When L11 PtCu (R-3m) (+4.5% uniaxial strain along [0001]) is calculated with PBEsol, the resistivity at 300 K is 3.7 μΩ cm.

When the Ni-Cu-Zn compound NiCuZn (P4mm, #99) is calculated with PBEsol, the resistivity at 300 K is 4.1 μΩ cm.

We ran PBEsol on Hf2Pd (I4/mmm) and found that its resistivity at 300 K is 15.8 μΩ cm.

We ran PBEsol on bcc molybdenum (-1.6% biaxial strain in the (001) plane) and found that its resistivity at 300 K is 5.0 μΩ cm. In experiments on unstrained Mo (Im-3m), the resistivity is 5 μΩ cm.

We ran PBEsol on HfNb2CN2 (P-3m1, #164) and found that its resistivity at 300 K is 42.1 μΩ cm.

We ran r2SCAN on rock-salt scandium monosulfide (at 8 GPa) and found that its resistivity at 300 K is 22.2 μΩ cm. When ScS (Fm-3m) at ambient pressure is measured, the resistivity is 20 μΩ cm (300 K).

When the Ta-W-Mo compound TaW2Mo (F-43m, #216) is calculated with PBEsol (remark: doubtful), the resistivity at 300 K is 4.6 μΩ cm.

When Ta2MoCN2 (Amm2, #38) is calculated with PBEsol, the resistivity at 300 K is 14.9 μΩ cm.